K3Sc3CrTe8 (space group R-3m, no. 166)
functional: r²SCAN+rVV10
N(E_F) including spin-orbit coupling: 0.20 per eV per atom

Li5Pt2H9 (space group I4/mcm, no. 140)
functional: r²SCAN + spin-orbit coupling
remark: The undoped crystal's own electrons and holes change the coefficient by 10 μV/K or more up to 10¹⁹ per cm³ at 300 K, up to 10²⁰ at 600 K and up to 10²⁰ at 900 K, and the second set's often at heavier doping and lower temperature too. Those values, of which some even have their sign reversed, hang on the gap, and on giving electrons and holes the same relaxation time. r2SCAN usually makes a gap too narrow. HSE06 gives these bands a gap of 0.78 eV
Seebeck coefficient at zero doping and 300 K with 1/τ(E) ∝ DOS(E): -324 uV/K
Seebeck coefficient at zero doping and 600 K with 1/τ(E) ∝ DOS(E): -207 uV/K
Seebeck coefficient at zero doping and 900 K with 1/τ(E) ∝ DOS(E): -173 uV/K

Pr2Bi (space group I4/mmm, no. 139)
functional: r²SCAN+rVV10
electric field gradient V_zz at Bi: 2.04 ×10²¹ V/m²
EFG asymmetry parameter η at the Bi site: 0.00
magnitude of the Bi quadrupole coupling constant: 20.8 MHz
highest NQR transition frequency for Bi: 3.46 MHz

Ra3Mg2Sb4 (space group C2/m, no. 12), recoil-free γ-ray resonance absorption by antimony-121
functional: r²SCAN+rVV10
⟨δ⟩ relative to InSb: 0.84 mm/s

La2ScInO6 (space group P2_1/c, no. 14), (010) surface plane, 11.3 Å thick layer
functional: MS1
remark: doubtful: it includes the strain energy of another functional's geometry
surface energy: 1.1 J/m2

Hg2RhV2S6 (space group C2/m)
functional: r²SCAN+rVV10
spontaneous magnetization: 0.081 T
spin polarization at E_F: 86 %

RbSrCoH6 (space group F-43m, no. 216)
functional: r²SCAN + spin-orbit coupling
SO split-off energy: 0.089 eV
valence-band spin splitting: 0.00 meV
spin splitting of the conduction band: 0.00 meV

K2AcYSe4 (space group P2/m)
functional: r²SCAN+SOC
heat of formation: -2.1 eV/atom

Ge4Te3Se (space group R3m, no. 160)
functional: strained cells' stresses (r²SCAN+rVV10)
P-wave modulus (AMSET input): 73 GPa

10H-zinc monosulfide
functional: r²SCAN
equilibrium volume at room temperature: 19.73 Å³ per atom
density ρ at room temperature: 4.10 g/cm³
static bulk modulus B_0: 79 GPa
bulk modulus of elasticity at 0 K: 77 GPa
lab value: volume = 19.76 Å³/atom (10-layer polytype, diffraction); ZnS (phase not stated): density = 4.08 g/cm³ (CVD), bulk modulus = 77.1 GPa

Ba3MoO6 (space group R-3, no. 148), conduction-band electrons
functional: r²SCAN + spin-orbit coupling
Seebeck coefficient S at T = 600 K and doping concentration 1e+18 cm⁻³: -711 uV/K
Seebeck coefficient S at T = 600 K and doping concentration 1e+19 cm⁻³: -513 uV/K
Seebeck coefficient S at T = 600 K and doping concentration 1e+20 cm⁻³: -316 uV/K
Seebeck coefficient S at T = 600 K and doping concentration 1e+21 cm⁻³: -130 uV/K

MgPdPt (space group Pnma)
functional: r²SCAN
⟨ε_2^inter⟩ (800–2500 nm): 36

SrCaLa2Se4 (space group P2/m, no. 10)
functional: r²SCAN+rVV10
reflectivity for light of wavelength 450 nm: 10 %
reflectivity for light of wavelength 550 nm: 11 %
reflectivity for light of wavelength 633 nm: 17 %
reflectivity for light of wavelength 650 nm: 17 %

LaNiGa7 (space group Cmcm)
functional: r²SCAN
density: 7.00 g/cm³
energy above the convex hull of competing phases: 49 meV/atom
cohesive energy (E_coh): 3.57 eV/atom
density of states at the Fermi level: 0.20 per eV per atom

BaSr3O4 (space group Pm-3m, no. 221)
functional: r²SCAN
frequency of the strongest IR mode: 145 1/cm
intensity of the strongest infrared line: 3162 km/mol
total integrated IR intensity: 5311 km/mol
highest infrared-active longitudinal optical mode frequency: 461 1/cm

AlC3N3Cl6 (space group P-1, no. 2)
functional: r²SCAN+rVV10
energy above hull (E_hull): 78 meV/atom
cohesive energy (E_coh): 4.38 eV/atom
density: 2.02 g/cm³

Li3FeV(P2O7)2 (space group P1, no. 1)
functional: r²SCAN+U shifted to the HSE06 gap
calculated offset of the absorption onset above the band gap: 2.05 eV
energy at which direct absorption first reaches 10 per micrometre: 4.45 eV
optical absorption coefficient for vertical transitions at a wavelength of 589 nm: 0.00 per μm
ideal PCE at 0.5 μm absorber thickness (direct transitions only): 0.2 %

Na2Ga2Se3Te (space group C2, no. 5), in the unit cell of Ag2Ga2Se3Te
functional: HSE06
lowest zone-center optical phonon frequency (negative if imaginary): 33.29 1/cm

CeCdF6 (space group R-3, no. 148)
functional: r²SCAN
volume: 20 Å³ per atom

TaNbW (space group Fmm2)
functional: r²SCAN
modulus of rigidity (G): 57 GPa
elastic modulus (E): 159 GPa
lab value: TaNbW (bcc, Im-3m): Young's modulus = 316.7 GPa (film, nanoindentation)

CsLiNpCl6 (space group P-31c, no. 163)
functional: r²SCAN+rVV10
energy above hull (E_hull): 37 meV/atom
cohesive energy (E_coh): 3.93 eV/atom
density: 3.27 g/cm³
SOC-corrected formation energy: -2.243 eV/atom

In7GeIrO8 (space group F-43m)
functional: r²SCAN
F_vib including zero-point energy at 50 K: 51 meV/atom
F_vib including zero-point energy at 100 K: 48 meV/atom
F_vib including zero-point energy at 200 K: 35 meV/atom
F_vib including zero-point energy at 298 K: 13 meV/atom
F_vib including zero-point energy at 600 K: -94 meV/atom
F_vib including zero-point energy at 1000 K: -294 meV/atom

YNi3Ga2 (space group Cmmm, no. 65)
functional: r²SCAN
average net Bader charge per Y atom: 1.70 e
average net Bader charge per Ni atom: -0.49 e
average net Bader charge per Ga atom: -0.11 e

K3SeO4F (space group I4/mcm, no. 140), [100]–[001] shear strain: +1.5%
functional: PBE0@PBE
calculated band gap: 6.9 eV

Li14Cu2S9 (space group P-3, no. 147)
functional: r²SCAN
site-projected magnetic moment of Cu: 0.39 μ_B

Hf4ZnGeC2 (space group P-6m2, no. 187)
functional: r²SCAN
average Bader volume per Hf atom: 13.6 Å^3
average Bader volume per Zn atom: 23.3 Å^3
average Bader volume per Ge atom: 23.1 Å^3
average Bader volume per C atom: 13.9 Å^3

MoFeAs (space group Pnma, no. 62)
functional: r²SCAN
volume dependence of the magnetic moment, ∂ln m/∂ln V: 3.23
modulus of hydrostatic compression: 174 GPa

a-Al2O3, Pt_i center, averaged over sites
functional: HSE06
remark: this method missed its lab check; a learned potential made the glass; only 1 of 6 sites gave a value
vertical CTL (0 → -1) vs. VBM: 5.94 eV
vertical CTL (0 → -1) depth from the CBM: -0.67 eV

SrMo2(PO4)3 (space group P-1, no. 2)
functional: r²SCAN+U
stiffness coefficient c24: -10.5 GPa
stiffness coefficient c25: 1.0 GPa
stiffness coefficient c26: -1.2 GPa
stiffness coefficient c34: 1.9 GPa
stiffness coefficient c35: -1.0 GPa
stiffness coefficient c36: -1.5 GPa

F-43m CdTe(100) with a Pm-3m RuAl(100) overlayer
functional: r²SCAN+rVV10 with HSE06 band edges
remark: this method failed a lab check: a barrier's change between two metals on one substrate
Schottky barrier height for electrons: -0.10 eV
Schottky barrier height for holes: 1.39 eV

W15Rh48Cu (space group Fmm2)
functional: r²SCAN
modulus of rigidity (G): 145 GPa
elastic modulus (E): 377 GPa

cesium hydroselenate (space group P2_1/c, no. 14)
functional: r²SCAN
ε_inf: 2.43
ionic part of the relative permittivity: 3.32
refr. index: 1.56
double refraction: 0.043
sub-bandgap reflectance: 0.048
optical polarizability: 9.54 Å³ per formula unit